First-principles data

According to r2SCAN, tetragonal CaSc3Zn4 (P4/mmm) has an energy above hull of 40 meV/atom, a cohesive energy of 2.84 eV/atom, a states at Fermi level of 0.65 per eV per atom, an unenhanced Sommerfeld coefficient of 12.16 mJ/(mol K²) and a density of 4.61 g/cm³.
According to r²SCAN, quasi-harmonic to first order, at constant pressure, with the electrons' part, if any, orthorhombic Sc5Pd2Ga5 (Immm) has a heat capacity at constant pressure at 300 K by r2SCAN of 295 J/(mol K).
According to PBEsol+DMFT, rhombohedral CuNiO2 (R-3m) (constrained to the CuFeO2 lattice) (remark: doubtful: a control may not isolate what it is meant to, or may not be quite as described) has an electronic heat capacity coefficient γ of 38.648 mJ/(mol K²).
At the r2SCAN level, SrAgP (P63/mmc) shows an isochoric heat capacity (50 K) of 29.7 J/(mol K), an isochoric heat capacity (100 K) of 53.1 J/(mol K), an isochoric heat capacity (200 K) of 67.5 J/(mol K), an isochoric heat capacity (298 K) of 71.4 J/(mol K), an isochoric heat capacity (600 K) of 73.8 J/(mol K) and an isochoric heat capacity (1000 K) of 74.4 J/(mol K).
At the r²SCAN+rVV10 level, orthorhombic LiUSnS4 (Imma) shows an energy above hull of 88 meV/atom, a cohesive energy of 4.56 eV/atom, a states at Fermi level of 0.23 per eV per atom, an unenhanced Sommerfeld coefficient of 3.71 mJ/(mol K²), a density of 4.71 g/cm³ and a formation energy with spin-orbit coupling of -1.218 eV/atom.
At the r2SCAN level, orthorhombic CaNiZn4 (Pmma) shows an energy above hull of 68 meV/atom, a cohesive energy of 2.33 eV/atom, a states at Fermi level of 0.45 per eV per atom, an unenhanced Sommerfeld coefficient of 6.36 mJ/(mol K²) and a density of 5.98 g/cm³.
At the PBEsol+DMFT level, NiAgGa4 (P4/mmm) (-3% uniaxial strain along [001]) shows an electronic heat capacity coefficient γ of 4.932 mJ/(mol K²).
At the r2SCAN level, orthorhombic La3YIn (Cmcm) shows an energy above hull of 60 meV/atom, a cohesive energy of 3.92 eV/atom, a states at Fermi level of 1.37 per eV per atom, an unenhanced Sommerfeld coefficient of 16.20 mJ/(mol K²) and a density of 6.34 g/cm³.
At the r²SCAN+rVV10 level, Zn2GaF8 (P-1) shows an energy above hull of 113 meV/atom, a cohesive energy of 3.62 eV/atom, a states at Fermi level of 0.41 per eV per atom, an unenhanced Sommerfeld coefficient of 10.7 mJ/(mol K²) and a density of 4.58 g/cm³.
At the r2SCAN level, CuMo2SbO8 (C2/c) shows a vibrational entropy (50 K) of 18 J/(mol K), a vibrational entropy (100 K) of 67 J/(mol K), a vibrational entropy (200 K) of 167 J/(mol K), a vibrational entropy (298 K) of 251 J/(mol K), a vibrational entropy (600 K) of 430 J/(mol K) and a vibrational entropy (1000 K) of 575 J/(mol K).
At the r2SCAN level, brookite titanium(IV) oxide (TiO2) shows a vibrational entropy (50 K) of 1.5 J/(mol K), a vibrational entropy (100 K) of 8.4 J/(mol K), a vibrational entropy (200 K) of 29.1 J/(mol K), a vibrational entropy (298 K) of 48.6 J/(mol K), a vibrational entropy (600 K) of 92.7 J/(mol K) and a vibrational entropy (1000 K) of 128.7 J/(mol K). In experiments on it, the standard entropy is 52.59 J/(mol K) (brookite, 298 K, quoted experimental value).
At the PBEsol+DMFT level, trigonal Rh5Pd (P-3m1) shows an electronic heat capacity coefficient γ of 22.074 mJ/(mol K²).
At the r2SCAN level, orthorhombic Cu3Au3Al2 (Immm) shows an energy above hull of 76 meV/atom, a cohesive energy of 3.82 eV/atom, a states at Fermi level of 0.29 per eV per atom, an unenhanced Sommerfeld coefficient of 5.44 mJ/(mol K²), a density of 11.82 g/cm³ and a formation energy with spin-orbit coupling of -0.195 eV/atom.
According to PBEsol+DMFT at 600 K with a fixed double counting, hexagonal Ti5Sn3 (P63/mcm) has a magnetic ions' share of the states at the poorer edge of the gap by DMFT, taken as 0 if there is no gap or a wide band sets it of 0.00 % and an electronic heat capacity coefficient by DMFT of 22.16 mJ/(mol K²).
According to r2SCAN, Ba3Ir2Zn (P21/c) has an energy above hull of 47 meV/atom, a cohesive energy of 3.91 eV/atom, a states at Fermi level of 0.42 per eV per atom, an unenhanced Sommerfeld coefficient of 5.94 mJ/(mol K²), a density of 7.60 g/cm³ and a formation energy with spin-orbit coupling of -0.256 eV/atom.
At the r²SCAN+rVV10 level, orthorhombic Cu2HgSnSe4 (Pmn21) shows an energy above hull of 12 meV/atom, a cohesive energy of 3.22 eV/atom, a states at Fermi level of 0.006 per eV per atom, an unenhanced Sommerfeld coefficient of 0.120 mJ/(mol K²), a density of 6.51 g/cm³ and a formation energy with spin-orbit coupling of -0.314 eV/atom. Experimentally, Cu2HgSnSe4 (tetragonal, I-42m) has a density of 6.45 g/cm³.
At the r2SCAN level, V4W2C3As3 (C2/c) shows an energy above hull of 103 meV/atom, a cohesive energy of 5.89 eV/atom, a states at Fermi level of 0.54 per eV per atom, an unenhanced Sommerfeld coefficient of 15.2 mJ/(mol K²), a density of 9.32 g/cm³ and a formation energy with spin-orbit coupling of -0.376 eV/atom.
According to r²SCAN+U, monoclinic Na3Ca2WO6 (C2/m) has a vibrational entropy (50 K) of 12 J/(mol K), a vibrational entropy (100 K) of 54 J/(mol K), a vibrational entropy (200 K) of 158 J/(mol K), a vibrational entropy (298 K) of 247 J/(mol K), a vibrational entropy (600 K) of 433 J/(mol K) and a vibrational entropy (1000 K) of 581 J/(mol K).
At the PBEsol+DMFT level, orthorhombic LaCo3Pd2 (Cmmm) (-3% strain applied along the [010] axis) shows an electronic heat capacity coefficient γ of 159.54 mJ/(mol K²).
At the r²SCAN, harmonic level, hexagonal NaPd3Hg5 (P6/mmm) (element: Na) shows a ratio of the lowest phonon gap's upper edge to its lower (1 if there is no gap) by r2SCAN of 1, a zero-point energy by r2SCAN of 16.3 meV per atom, a vibrational entropy at 298 K by r2SCAN of 459.0 J/(mol K), a mean frequency of Na's vibrations by r2SCAN of 68 cm⁻¹, a mean force constant of Na by r2SCAN of 7 N/m and a root-mean-square displacement of Na along one axis at 0 K by r2SCAN of 0.1112 Å.
At the r2SCAN level, tetragonal MoPd4Pt4 (I4/mmm) shows an energy above hull of 0.0 meV/atom, a cohesive energy of 5.14 eV/atom, a states at Fermi level of 1.05 per eV per atom, an unenhanced Sommerfeld coefficient of 22.32 mJ/(mol K²), a density of 15.93 g/cm³ and a formation energy with spin-orbit coupling of -0.161 eV/atom.
At the r2SCAN level, BaCo2Ga9 (P6/mmm) shows an energy above hull of 0.0 meV/atom, a cohesive energy of 3.42 eV/atom, a states at Fermi level of 0.14 per eV per atom, an unenhanced Sommerfeld coefficient of 4.0 mJ/(mol K²) and a density of 6.98 g/cm³.
At the r2SCAN level, tetragonal PdAuZnAl (P4mm) shows an energy above hull of 52 meV/atom, a cohesive energy of 3.67 eV/atom, a states at Fermi level of 0.26 per eV per atom, an unenhanced Sommerfeld coefficient of 2.48 mJ/(mol K²), a density of 11.02 g/cm³ and a formation energy with spin-orbit coupling of -0.534 eV/atom.
At the r2SCAN level, orthorhombic La2O2(O2) (Immm) shows a vibrational entropy (50 K) of 10.8 J/(mol K), a vibrational entropy (100 K) of 40.2 J/(mol K), a vibrational entropy (200 K) of 100.8 J/(mol K), a vibrational entropy (298 K) of 147.6 J/(mol K), a vibrational entropy (600 K) of 242.4 J/(mol K) and a vibrational entropy (1000 K) of 316.2 J/(mol K).